{"formula": "TiMn2 (P63/mmc, 298 K)", "source": "lab-measured", "formation enthalpy [kJ/mol]": -86.75}
{"formula": "Co2TiGa (Fm-3m, powder, 298 K)", "source": "lab-measured", "formation enthalpy [kJ/mol]": -216.8}
{"formula": "OsS2 (Pa-3)", "source": "lab-measured", "formation enthalpy [kJ/mol]": -147}
{"formula": "K2PdCl4 (P4/mmm, 298.15 K)", "source": "lab-measured", "formation enthalpy [kJ/mol]": -1110}